Formula  Symmetry  measured  Theory  Result
LaPtIn  Pnma  LaPtIn (P-62m): Sommerfeld coefficient = 7.35 mJ/(mol K²) (at a low temperature, from the heat capacity, on a polycrystal)  r²SCAN  energy above hull 17 meV/atom; cohesive energy 5.09 eV/atom; states at Fermi level 0.50 per eV per atom; unenhanced Sommerfeld coefficient 3.57 mJ/(mol K²); density 10.38 g/cm³; formation energy with spin-orbit coupling -1.073 eV/atom
Rh₃Ba  R3̄m  -  r²SCAN  cohesive energy 4.66 eV/atom; states at Fermi level 1.05 per eV per atom; unenhanced Sommerfeld coefficient 9.88 mJ/(mol K²); density 9.58 g/cm³
IrNi₃Sr₂Sb₄  P4̄m2  -  r²SCAN  energy above hull 47 meV/atom; cohesive energy 4.04 eV/atom; states at Fermi level 0.66 per eV per atom; unenhanced Sommerfeld coefficient 15.4 mJ/(mol K²); density 8.15 g/cm³; formation energy with spin-orbit coupling -0.548 eV/atom
AlNi₅Se₂  I4/mmm  -  r²SCAN+rVV10  energy above hull 0.0 meV/atom; cohesive energy 4.64 eV/atom; states at Fermi level 0.36 per eV per atom; unenhanced Sommerfeld coefficient 6.80 mJ/(mol K²); density 6.90 g/cm³
IrNi₃Co₃  P6₃/m  -  r²SCAN  energy above hull 30 meV/atom; cohesive energy 5.03 eV/atom; states at Fermi level 0.87 per eV per atom; unenhanced Sommerfeld coefficient 14.35 mJ/(mol K²); density 11.44 g/cm³; formation energy with spin-orbit coupling 0.007 eV/atom
Cu3Al with Zn on 2 of 6 Al sites  -  -  r²SCAN  volume change on forming from the elements -3.55 %; heat of formation -0.159 eV/atom; energy above competing phases -0.0063 eV/atom
AgNi₂Ba₂  Immm  -  r²SCAN  energy above hull 166 meV/atom; cohesive energy 3.20 eV/atom; states at Fermi level 0.47 per eV per atom; unenhanced Sommerfeld coefficient 5.60 mJ/(mol K²); density 6.69 g/cm³
PbGeTe₂  R3m  -  r²SCAN+rVV10, harmonic  ratio of the lowest phonon gap's upper edge to its lower (1 if there is no gap) by r2SCAN 1; zero-point energy by r2SCAN 15.3 meV per atom; vibrational entropy at 298 K by r2SCAN 200.0 J/(mol K)
InPd₂Pt  P4/mmm  -  PBEsol+DMFT  electronic heat capacity coefficient γ 5.576 mJ/(mol K²)
Al₆Pd  Cmcm  -  r²SCAN  energy above hull 105 meV/atom; cohesive energy 3.85 eV/atom; states at Fermi level 0.38 per eV per atom; unenhanced Sommerfeld coefficient 6.30 mJ/(mol K²); density 3.96 g/cm³
AuSb₂H₄F₁₆  P1̄  -  r²SCAN+rVV10  vibrational entropy (50 K) 76 J/(mol K); vibrational entropy (100 K) 191 J/(mol K); vibrational entropy (200 K) 386 J/(mol K); vibrational entropy (298 K) 538 J/(mol K); vibrational entropy (600 K) 860 J/(mol K); vibrational entropy (1000 K) 1122 J/(mol K)
Ni₄ZrMg  F4̄3m  -  PBEsol+DMFT  electronic heat capacity coefficient γ 8.790 mJ/(mol K²)